DFT results

crystal; symmetry; system; functional; remark; result; experiment
Sr2RuH6; Fm-3m; +3% biaxial strain in the (001) plane; mBEEF; -; cell volume per atom 13 Å^3/atom; unstrained Sr2RuH6 (Fm-3m): volume = 12.19 Å³/atom (diffraction)
Zr0.8La0.2O1.9–4H-SiC interface; -; -; r²SCAN with hybrid band edges; "a learned potential made the glass; this method failed a lab check: barrier for electrons"; CBO (barrier for electrons) 0.40 eV; -
SrMn5Cl12; C2/m; -; r²SCAN+U+rVV10; -; "minimum manganese–chlorine bond distance d_min 2.54 Å; minimum strontium–chlorine bond distance d_min 2.84 Å"; -
monolayer antimonene contacted by NbC(100); -; -; r²SCAN+rVV10; -; "unrelaxed separation energy per unit area 0.677 J/m^2; interfacial separation d_int 2.972 Å; contact work function 3.695 eV; vacuum level shift on adding the 2D layer 0.194 eV"; -